DFT results

P21/c La2Si2O7(011) on F-43m GaAs(110); r²SCAN+rVV10; work of separation W_sep: 0.614 J m-2; shortest interfacial contact distance: 1.98 Å; dipole potential step across the interface: -1.19 eV
AuMg3Pd2Y3 (No. 189); DFT (r2SCAN); R(450 nm): 50 %; R(550 nm): 63 %; R(633 nm): 63 %; R(650 nm): 64 %
KS4SiTm (No. 4); DFT (r2SCAN); valence-band separation Ev1 − Ev2: 0.00 eV
A-La2O3, substitutional Si impurity at the La site neighboring an O monovacancy; hybrid DFT (HSE06); binding energy of the complex (positive if bound) for Fermi level at the host's own trapped hole's level: 0.31 eV; binding energy of the complex (positive if bound) for Fermi energy at mid-gap: 0.31 eV; binding energy of the complex (positive if bound) for neutral defects: 0.41 eV
RbBrCl3 (P1); r²SCAN+rVV10 shifted to the HSE06 gap; direct absorption edge (α = 1 μm⁻¹): 3.74 eV; computed offset of the absorption onset above the band gap: 0.21 eV; direct absorption edge (α = 10 μm⁻¹): 3.84 eV; coefficient of direct absorption for 589 nm light: 0.00 per μm; photovoltaic efficiency limit of a 0.5 μm film from direct optical transitions: 0.5 %
chalcopyrite GaAlAs2 (I-42d), (102) surface, ending in GaAlAs2 over GaAlAs2, from the bulk band edges; DFT (r2SCAN); surface electron affinity χ: 3.59 eV
CrInO6Sr3 (No. 167); r²SCAN+U; C11: 205 GPa; C12: 75.6 GPa; C13: 59.0 GPa; C33: 290 GPa; C44: 61.8 GPa; C14: 8.0 GPa
Ba2AgSi3 (Fddd); DFT (r2SCAN); energy above the convex hull: 0.0 meV atom⁻¹; cohesion energy: 4.01 eV per atom; theoretical density: 4.85 g/cm³
AlMg2Zn2 (No. 127); DFT (r2SCAN); compression modulus: 62 GPa
InPS4 (I-4); r²SCANh; computed lowest direct bandgap: 3.63 eV [expt.: band gap 3.44 eV]
CoNi2PtSi4 (No. 107), I4mm configuration, 20% heteroatomic pairs; DFT (r2SCAN); atomic volume: 12.0 Å3/atom
CN2Sn (No. 166); r²SCAN+rVV10; theoretical density: 4.13 g/cm³; signed distance to the hull of all other phases (positive above): 241 meV atom⁻¹; cohesion energy: 4.97 eV per atom
Cu2Pt3Ti2 (No. 12); DFT (r2SCAN); computed band gap Eg: 0.00 eV
R-Nb2O5, biaxially strained by -1% in the (010) plane; hybrid DFT (HSE06); CBM effective mass: 0.60 m0 [expt.: Nb2O5 (α): electron mass 4 m_e (oxygen-deficient, n-type, Seebeck effect)]
Ir3V (No. 221), +3% uniaxial deformation along [001]; DFT-PBEsol; computed band gap Eg: 0.00 eV
B2GeNp (No. 166); DFT-PBEsol; density of states N(E) averaged over approximately EF ± 0.4 eV: 1.628 states/eV per atom; spin polarization near the Fermi level: 70.24 %; max. atomic spin moment ms: 3.329 μ_B
Au3Cu2Zn (No. 65); DFT (r2SCAN); average Bader charge of Cu: 0.36 e; average Bader charge of Au: -0.46 e; average Bader charge of Zn: 0.65 e
Sc16AgAl47 (I4/mmm); DFT (r2SCAN); atomic volume: 17.1 Å3/atom
tetragonal SrTiO3 (I4/mcm); r²SCAN shifted to the HSE06 gap; direct absorption edge (α = 1 μm⁻¹): 3.72 eV; computed offset of the absorption onset above the band gap: 0.34 eV; direct absorption edge (α = 10 μm⁻¹): 4.04 eV; coefficient of direct absorption for 589 nm light: 0.00 per μm; photovoltaic efficiency limit of a 0.5 μm film from direct optical transitions: 0.6 %
Nb6Mo5Si (Immm); DFT (r2SCAN); energy width ΔE of the hyperbolic window: 0.00 eV; interband ε2 averaged over 800–2500 nm: 59
Cs2PbSeTe (No. 11); hybrid DFT (HSE06); computed band gap Eg: 1.60 eV
LaO8RbW2 (No. 12), electrons; r²SCAN + SOC (remark: The electrons are so heavy that they may hop rather than move in bands, which the calculation assumes); maximum power factor divided by relaxation time at 300 K: 3.5 ×10¹⁰ W/(m K² s); maximum power factor divided by relaxation time at 600 K: 2.9 ×10¹⁰ W/(m K² s); maximum power factor divided by relaxation time at 900 K: 3.1 ×10¹⁰ W/(m K² s)
Pd2Y3 (No. 148), (21-31) slab; DFT (r2SCAN); vacuum work function: 3.34 eV
Pt2Zr (No. 71); DFT (r2SCAN); lowest zone-centre optic mode frequency (negative when imaginary): 80.91 cm-1
MoO6Sn2 (No. 136), (001) slab; DFT (r2SCAN); γ_surf: 0.51 J m-2
N3OTi4 (No. 221), (210) slab, top layer Ti2ON, then Ti2N2; DFT (r2SCAN); vacuum work function: 2.54 eV
Ba2N8Np3Sr (No. 160); DFT (r2SCAN); nitrogen 2p occupation number per atom: 3.9; N 2p-band center vs. VBM (occupied states): -1.98 eV
Ga4Se3Te3 (No. 8), neutral Se monovacancy (site 2 of 3), supercell size: 30 atoms; DFT (r2SCAN); average outward relaxation of the first-neighbor shell around the defect: 0.149 Å; maximum atomic displacement in the host lattice: 1.558 Å
Sc6Se5 (C2/m); DFT (r2SCAN); room-temperature resistivity: 115.5 μΩ·cm
PdTeBrCl (P-1); r²SCAN+rVV10 shifted to the HSE06 gap; computed offset of the absorption onset above the band gap: 0.27 eV; direct absorption edge (α = 10 μm⁻¹): 2.03 eV; coefficient of direct absorption for 589 nm light: 14 per μm; photovoltaic efficiency limit of a 0.5 μm film from direct optical transitions: 22.7 %
F5K2Y (No. 62); DFT (r2SCAN); conduction-band effective mass along a: 0.56 m0; electron effective mass along the c axis: 0.57 m0; electron m* (∥ b): 0.57 m0
Fe3V (No. 225); DFT (r2SCAN); unscreened Drude plasma frequency ħω_p: 5.43 eV; first (lowest) plasmon energy: 15.31 eV; solar absorptance of an opaque sample: 42 %; visible transmittance T_vis at a film thickness of 10 nm: 16 %; interband ε2 averaged over 800–2500 nm: 27